Task: estimate the r2SCAN meta-GGA result for ordered In$_{0.8}$Ga$_{0.2}$N (space group Immm, no. 71).
Answer: electron effective mass m* 0.10 mₑ

Q: What does r2SCAN meta-GGA give for MnPd$_{5}$In$_{4}$ (space group P4/mmm, no. 123)?
A: The DOS at E$_{F}$ is 0.35 per eV per atom.

Q: What does vdW-DF2 give for ZrNbGe (space group P4/nmm, no. 129)?
A: The volume is 20.0 Å3/atom.

Task: estimate the r2SCAN meta-GGA result for tungsten-silicon-phosphorus glass (55 at.% W, 21 at.% Si and 24 at.% P) (remark: a learned potential made the glass).
Answer: mass density ρ$_{m}$ 12.6 g/cm3

Q: What does DFT (PBEsol) give for NpMn$_{2}$Si$_{2}$ (space group I4/mmm, no. 139)?
A: The volume is 14.8 Å3/atom.

Task: estimate the DFT (PBEsol) result for Ge4SSeTe2 (space group Fmm2).
Answer: density of electronic states g(E) within roughly 0.2 eV on either side of the Fermi level 0.028 states/eV per atom

Task: estimate the r2SCAN+rVV10 result for C$_{12}$H$_{12}$F$_{3}$NO$_{3}$S (space group P1, no. 1).
Answer: ∂E$_{g}$/∂p -82.4 meV/GPa, calculated band-gap deformation potential dE_g/d ln V 1.04 eV, calculated hydrostatic deformation potential of the lowest direct gap (dE/d ln V) 1.01 eV and incompressibility K 12.7 GPa

Task: estimate the r2SCAN meta-GGA result for Pt$_{2}$CuIn (space group P4/mmm, no. 123).
Answer: ρ (I ∥ a) at 300 K 9.0 micro-ohm cm and electrical resistivity along the c axis at 300 K 5.2 micro-ohm cm

Task: estimate the r2SCAN meta-GGA result for CuZn(SO$_{4}$)$_{2}$ (space group C2/m, no. 12).
Answer: volume 11.1 Å3/atom

Q: What does r2SCAN meta-GGA give for TaCoP (space group Pnma, no. 62)?
A: The molecular-field ordering temperature is 414 K and the paramagnetic Curie–Weiss temperature is 414 K.

Task: estimate the a hybrid's calculation of manganese's light (HSE06 ΔSCF on r2SCAN+U's structure, scaled to measurement) result for ZnInO(BO$_{3}$) (space group Pnma, no. 62).
Answer: Mn²⁺ photoluminescence (PL) energy 1.79 eV

Q: What does r2SCAN+rVV10 give for Ac$_{2}$SiCl$_{2}$ (space group P-3m1, no. 164)?
A: The V$_{zz}$(Ac) is 8.06 ×10²¹ V/m², the EFG asymmetry parameter η at the Ac site is 0.00, the V$_{zz}$(Si) is -0.25 ×10²¹ V/m², the EFG asymmetry parameter η at the Si site is 0.00, the V$_{zz}$(Cl) is 0.071 ×10²¹ V/m² and the EFG asymmetry parameter η at the Cl site is 0.00.

Task: estimate the r2SCAN meta-GGA result for SrSi(AsO$_{4}$)$_{2}$ (space group C2/m, no. 12).
Answer: 11 component of the elastic stiffness tensor in Voigt notation 133 GPa, 12 component of the elastic stiffness tensor in Voigt notation 69.9 GPa, 13 component of the elastic stiffness tensor in Voigt notation 29.7 GPa, 22 component of the elastic stiffness tensor in Voigt notation 276 GPa, 23 component of the elastic stiffness tensor in Voigt notation 42.9 GPa and 33 component of the elastic stiffness tensor in Voigt notation 124 GPa

Q: What does r2SCAN, harmonic give for TiVN (space group P4/nmm, no. 129)?
A: The min. optical phonon freq. at Γ (DFT-r2SCAN, neg. if imag.) is 196 cm-1, the highest Γ-point phonon frequency without LO-TO splitting (r2SCAN) is 633 cm-1, the r2SCAN minimum phonon frequency ω$_{min}$ over cell-doubling modes (< 0 if imaginary) is 112 cm-1, the largest imaginary phonon frequency (r2SCAN, given as negative, 0 if none) is 0 cm-1, the highest lattice vibrational frequency from the r2SCAN meta-GGA is 647 cm-1 and the average phonon frequency ⟨ω⟩ calculated with r2SCAN is 361 cm-1.

Task: estimate the DFT (PBEsol) result for Ta (space group Im-3m).
Answer: volume 17.7 Å3/atom
In the lab, it shows a volume of 18.01 Å³/atom (diffraction).

Q: What does DFT (PBEsol) give for Mg$_{4}$S$_{2}$SeTe (space group P-4m2, no. 115)?
A: The heat of formation is -1.19 eV atom⁻¹.

Q: What does r2SCAN+rVV10 give for C$_{16}$H$_{22}$N$_{2}$ (space group P-1, no. 2)?
A: The nearest-neighbour H–N distance is 1.02 Å, the nearest-neighbour C–H distance is 1.08 Å, the nearest-neighbour C–N distance is 1.37 Å and the shortest C–C bond length is 1.38 Å.

Q: What does HSE06 hybrid DFT give for MgCdS2 (space group Pna21)?
A: The magnetization M is 0.00 Bohr magnetons per atom.

Task: estimate the r2SCAN meta-GGA result for Hf$_{4}$GeC$_{2}$ (space group Cmcm, no. 63).
Answer: imaginary part of the dielectric constant due to interband transitions at 0.5 eV 44, imaginary part of the dielectric constant due to interband transitions at 0.75 eV 23, imaginary part of the dielectric constant due to interband transitions at 1 eV 21, imaginary part of the dielectric constant due to interband transitions at 1.25 eV 23, imaginary part of the dielectric constant due to interband transitions at 1.5 eV 18 and imaginary part of the dielectric constant due to interband transitions at 2 eV 12

Task: estimate the G0W0@HSE06 with spin-orbit coupling result for GeAs$_{4}$Te$_{7}$ (space group P-3m1, no. 164) (start: HSE06).
Answer: class margin from G₀W₀ quasiparticle energies 0.09 eV and E$_{inv}$ (G0W0, negative for inverted bands) 0.09 eV

Q: What does r2SCAN+rVV10 give for Ba8Cu3In4N5 (space group Immm)?
A: The L* (CIELAB colour) is 69, the a* (CIELAB colour) is -1, the colour coordinate b* is 1 and the C*$_{ab}$ is 2.

Task: estimate the r2SCAN meta-GGA result for Pu$_{3}$Al (space group Pm-3m, no. 221).
Answer: local magnetic moment on Pu 5.37 μB and local magnetic moment on Al -0.17 μB

Task: estimate the DFT (PBEsol) result for Li$_{2}$Na$_{2}$SeTe (space group P4mm, no. 99).
Answer: heat of formation -0.88 eV atom⁻¹

Task: estimate the r2SCAN+rVV10 shifted to the HSE06 gap result for Tl$_{3}$Y$_{2}$PuSe$_{6}$ (space group C2/m, no. 12).
Answer: calculated absorption onset energy minus bandgap 0.47 eV, absorption threshold for vertical transitions at α = 10 μm⁻¹ 3.51 eV, α at 589 nm (direct transitions only) 0.00 per μm and ideal PCE at 0.5 μm absorber thickness (direct transitions only) 9.7 %